compound	symmetry	system	functional	remark	result	experiment
monoclinic C3H6CrN2O6	No. 11	at 1 GPa	MN12-SX	-	calculated direct band gap 2.890 eV	-
B19 TiAu	No. 51	+1.5% biaxial strain in the (001) plane	HSE06	without LO-TO splitting	highest optical phonon frequency at Γ 222 cm^-1	-
MnVO4	Imma	-	r2SCAN+DMFT at 600 K	-	relative DMFT spectral weight of the magnetic ions at the poorer gap edge (taken as 0 for no gap or a gap set by a wide band) 7 %	-
tetragonal TaMn2Ga	No. 123	-	LDA	-	density of states within about 0.2 eV of the Fermi energy 0.768 states/eV per atom; Fermi-surface average of vF 2.441 10⁵ m/s; spin polarisation in the vicinity of the Fermi level -60.99 %; max. atomic spin moment ms 1.008 Bohr magnetons; magnetocrystalline anisotropy energy E_MCA (positive favors an easy axis) 0.228 meV/atom; magnetocrystalline anisotropy energy density (positive for an easy axis) 2.878 MJ/m³	-
monoclinic Mo3Al8	No. 12	-	r2SCAN	-	Fermi-level density of states 0.037 per eV per atom	-
tetragonal ordered AlSb0.5As0.5	No. 115	point defect As_{Al}	r2SCAN+rVV10 with HSE06 band edges	-	(+2/+1) level relative to the valence band maximum 0.17 eV; (+2/+1) level's depth below the conduction band minimum 1.16 eV; (+1/0) level relative to the valence band maximum 0.63 eV; (+1/0) level's depth below the conduction band minimum 0.70 eV	-
non-crystalline Zn0.61Sn0.39O1.39	-	-	r2SCAN+rVV10	a learned potential made the glass	mass density (ρ) 6.14 g/cc	-
cubic Tl3TaSe4	No. 217	n-type carriers	r2SCAN+SOC	-	thermopower S with 1e+18 carriers/cm³ at 300 K -518 μV/K; thermopower S with 1e+19 carriers/cm³ at 300 K -322 μV/K; thermopower S with 1e+20 carriers/cm³ at 300 K -146 μV/K; thermopower S with 1e+21 carriers/cm³ at 300 K -83 μV/K	-
rhombohedral perovskite LaCuO3	-	point defect Y_{La}, 1 in 8	HSE06	-	density of states within about 0.4 eV of the Fermi energy 0.180 states/eV per atom	-
trigonal FeCo11	No. 164	-	r2SCAN	-	maximum local magnetic moment 2.94 Bohr magnetons; μ_0M_s 2.03 T; abs(P(EF)) 57 %; energy of the lowest non-ferromagnetic order relative to the ferromagnetic state 125 meV per magnetic atom	-
orthorhombic NdZn2	No. 74	(110) face, top layer Zn, then Nd	r2SCAN	-	workfunction 3.3 eV	-
orthorhombic RbNbTeO6	No. 74	-	r2SCAN+rVV10	-	shear elastic modulus 91 GPa; E-modulus 219 GPa	-
Y2MnAlC	P4/mmm	-	r2SCAN	-	elastic tensor component C11 204 GPa; elastic tensor component C12 15.0 GPa; elastic tensor component C13 43.5 GPa; elastic tensor component C33 178 GPa; elastic tensor component C44 74.4 GPa; elastic tensor component C66 37.0 GPa	-
Mn4ZnSSeTe3	Cm	-	PBEsol	not the ground state	lowest ω_opt(Γ) (< 0 if imaginary) 38.64 cm^-1	-
orthorhombic YTiNO2	No. 24	-	MACE-MPA-0 (machine-learned potential)	-	incompressibility 189 GPa	-
orthorhombic MgTe2O5	No. 60	-	r2SCAN	-	Mg a-axis RMS displacement at 298 K 0.089 Å; RMS atomic displacement (Mg, b axis, 298 K) 0.086 Å; Mg c-axis RMS displacement at 298 K 0.084 Å; Te a-axis RMS displacement at 298 K 0.075 Å; RMS atomic displacement (Te, b axis, 298 K) 0.079 Å; Te c-axis RMS displacement at 298 K 0.086 Å	-
orthorhombic CoNiIr	No. 44	-	r2SCAN	-	real part of the relative permittivity at 633 nm -13; Im(ε) at 633 nm 30	-
NbW2Mo9	Immm	-	PBEsol	-	lowest ω_opt(Γ) (< 0 if imaginary) 137.7 cm^-1	-
Zn0.625Mg0.375V2O4	No. 88	statistically disordered mixed crystal	r2SCAN+U	-	alloy mixing energy E_mix -0.4 meV/atom; interaction parameter of mixing Ω_mix -0.011 eV per shared site; net spin magnetic moment per atom 0.00 Bohr magnetons per atom; calculated density 4.81 g/cc; departure of the cell volume from Vegard's law (positive if larger) 0.0 %	-
orthorhombic KTlAgCl4	No. 63	-	r2SCAN+rVV10	-	silver 4d band centre (filled states only, Fermi level at zero) -3.61 eV; 3p orbital population per Cl atom (occupied states) 5.5; chlorine 3p band centre (filled states only, Fermi level at zero) -2.33 eV	-
tetragonal ordered Mg0.75Cd0.25Se	No. 115	-	LDA	-	cell volume per atom 26 Å3/atom	-
orthorhombic ZnBe3Te4	No. 31	-	r2SCAN	-	calculated density 5.21 g/cc; energy relative to competing phases 13 meV/atom; cohesive energy 3.22 eV atom⁻¹	-
Cu3Au-type MnZn3	-	-	r2SCAN	-	reflectivity at 450 nm 59 %; reflectivity at 550 nm 60 %; reflectivity at 633 nm 61 %; reflectivity at 650 nm 61 %	-
rhombohedral CaSnO3	No. 148	-3% biaxial strain in the (0001) plane	PBEsol+D3(BJ)	-	calculated band gap Eg 3.4 eV	unstrained CaSnO3 (R-3): band gap 4.4 eV (powder, optical absorption)